DFT results

r2SCAN+U gives Ra2CrVO6 [No. 225] a cell volume per atom of 12.8 Å³ per atom.
r2SCAN+rVV10 predicts that a sheet of SnGeSb4Se8 [C2/m] (2 layers) (remark: doubtful: it includes the strain energy of another functional's geometry) has a cleavage energy Ecl of 0.26 J m-2.
DFT-PBEsol predicts that TaZr2C2N [No. 156] has a lowest zone-center optical phonon frequency (negative if imaginary) of 106.0 cm⁻¹, a basal-plane ρe-ph at 300 K of 29.75 μΩ·cm, an e-ph resistivity at 300 K (I ∥ c) of 31.28 μΩ·cm, an electron-phonon coupling parameter of 0.764 and an electron mean free path λ (300 K) of 4.088 nm.
r2SCAN+rVV10 predicts that PdSiTe [Pca21] has a calculated Eg of 0.00 eV.
DFT-PBEsol gives TaMoN [No. 160] a density of states within about 0.2 eV of the Fermi energy of 0.591 states/eV per atom, an average vF of 4.067 10⁵ m/s, a G_Hill of 83.85 GPa, a VRH Young's modulus of 230.3 GPa, a C11 of 410.2 GPa and a C12 of 226.7 GPa.
r2SCAN+U gives La2CrO2I4 [No. 11] a calculated Eg of 1.48 eV.
DFT-r2SCAN gives LiLaTi2O6 [No. 155] a density of 4.99 g/cc, an E_hull (compound itself excluded from the hull) of 70 meV atom⁻¹ and an energy of cohesion of 6.49 eV atom⁻¹.
r2SCAN+U fit to orders, Monte Carlo gives rubidium nickel fluoride [No. 194] (transition: Néel) a Néel temperature TN from a fit to the energies of magnetic orderings of 78 K.
r2SCAN+rVV10 gives CsVI3 [No. 221] a hole effective mass in the heaviest direction of 3.10 mₑ, a vertical energy spacing from the valence band edge to the next band below of 0.00 eV, a smallest splitting between the lowest and next conduction bands near the conduction band minimum of 0.05 eV and a smallest separation ΔE_min to the next band for near-edge hole states of 0.00 eV.
VASP (PBEsol with hybrid band edges) predicts that 10^20.7 cm⁻³ Be-doped GaSb from growth at 700 °C and anion share 1 has an acceptor level EA of 0.0101 eV and a log10 concentration at the solubility limit (at./cm³) of 20.13.
DFT-r2SCAN predicts that Gd2CuAgGe2 [No. 31] has a density of 8.53 g/cc, an energy of cohesion of 4.43 eV atom⁻¹ and a density of states at the Fermi level of 0.123 per eV per atom.
DFT-PBEsol gives beta-cristobalite-type GeO2 [I-42d] a G_Hill of 16.99 GPa, a VRH Young's modulus of 41.97 GPa, a C11 of 59.57 GPa, a C12 of -6.51 GPa and a C13 of 22.38 GPa. Experiment gives GeO2 (amorphous) a shear modulus of 18 GPa. Experiment gives GeO2 (amorphous, vitreous) a Young's modulus of 43.3 GPa (298 K).
DFT-PBEsol predicts that rock-salt CaS [Fm-3m] (+2% uniaxial strain along [001], other dimensions held) has an orientationally averaged effective hole mass (harmonic average) of 0.479 mₑ, a strain energy per atom of 3.530 meV atom⁻¹ and a uniaxial tensile stress (negative in compression) of 2.448 GPa.
PBE+U predicts that PbCrBO4 [No. 62] has a largest local spin magnetic moment μ_spin of 2.940 μB.
DFT-r2SCAN predicts that KCuCl2 [No. 140] has a magnetic moment per atom of 0.00 Bohr magnetons per atom.
DFT-r2SCAN predicts that Sc5Si3 [No. 193] has a density of 3.27 g/cc, an E_hull (compound itself excluded from the hull) of -90 meV atom⁻¹, an energy of cohesion of 5.08 eV atom⁻¹ and a density of states at the Fermi level of 0.60 per eV per atom. As measured, Sc5Si3 (P63/mcm) has a density of 3.299 g/cm³ (X-ray).
r2SCAN+rVV10 gives IrSBr [No. 59] a cell volume per atom of 21.9 Å³ per atom.
DFT-r2SCAN gives EuBeSi2N4 [No. 190] a K0 of 184 GPa.
DFT-r2SCAN gives molybdenum diboride [No. 194] a density of 6.84 g/cc, an E_hull (compound itself excluded from the hull) of 105 meV atom⁻¹, an energy of cohesion of 6.35 eV atom⁻¹ and a density of states at the Fermi level of 0.17 per eV per atom. When MoB2 (AlB2 type, P6/mmm) is measured, the density is 7780 kg/m³. When MoB2 (phase not stated) is measured, the cohesive energy is 446.1 kcal/mol (derived from formation enthalpy at 298 K).
DFT-r2SCAN gives TaIrB4 [No. 51] a K0 of 290 GPa.
DFT-r2SCAN gives hexagonal molybdenum phosphide (+4.5% biaxial strain in the (10-10) plane, other dimensions held) a density of states within about 0.2 eV of the Fermi energy of 0.415 states/eV per atom, an average vF of 5.829 10⁵ m/s, a direction-averaged ωp of 5.087 eV, a bulk resistivity × MFP, directional mean of 12.20 10⁻¹⁶ Ω m², a strain energy per atom of 95.55 meV atom⁻¹ and an average in-plane normal stress (+ tensile, − compressive) of 21.27 GPa.
DFT-r2SCAN gives VTaNb2C4 [I-4m2] an E_f of -0.64 eV atom⁻¹.
DFT-r2SCAN gives Ir5CoAl6 [No. 65] a density of states within about 0.4 eV of the Fermi energy of 0.184 states/eV per atom, an electron spin polarization in an energy window around EF of 38.55 % and a largest local spin magnetic moment μ_spin of 1.115 μB.
DFT-r2SCAN gives LiAlSnS4 [No. 82] a clamped-ion permittivity ε∞ computed with the r2SCAN functional of 4.62.
DFT-PBE predicts that Sc3NiAl3Si2 [No. 189] has a magnetic moment per atom of 0.00 Bohr magnetons per atom.
DFT-r2SCAN gives EuLu2O4 [No. 63] a maximum local moment m_max of 6.63 μB, a saturation magnetisation μ_0M_s of 0.00 T, an abs((N_↑ − N_↓)/(N_↑ + N_↓)) at EF of 0.0 % and an energy of the lowest non-ferromagnetic order relative to the ferromagnetic state of -4 meV per magnetic atom. In the lab, EuLu2O4 (Pnma) shows a saturation moment per atom of 1 μB (powder, in a saturating field, 1.8 K, SQUID magnetization to 5 T).
GW (G0W0@PBE) gives HgZn2S3 [No. 156] a calculated direct gap Eg,dir of 1.430 eV.
DFT-PBEsol gives zinc-blende ZnO (+2.4% uniaxial strain along [110], other dimensions held) a mean nearest-neighbour (NN) spacing of 1.985 angstrom, a shortest Zn–X distance (X in the first shell) of 1.985 angstrom and a longest Zn–neighbour distance in the first coordination sphere of 1.988 angstrom.
PET-OMAD-S (machine-learned potential) gives K2HCl [No. 123] a cell volume per atom of 27.9 Å³ per atom.
DFT-PBEsol predicts that a (100)-oriented surface of FeCoNi [No. 107] (4.9 Å film) has a vacuum work function of 4.54 eV.
DFT-r2SCAN gives diniobium nitride [No. 58] a r2SCAN resistivity of a square wire of width 8 nm at 300 K of 26.9 μΩ·cm.
DFT-PBEsol predicts that TaIrCo2 [No. 123] has a Debye temperature ΘD from the average sound velocity of 454.4 K.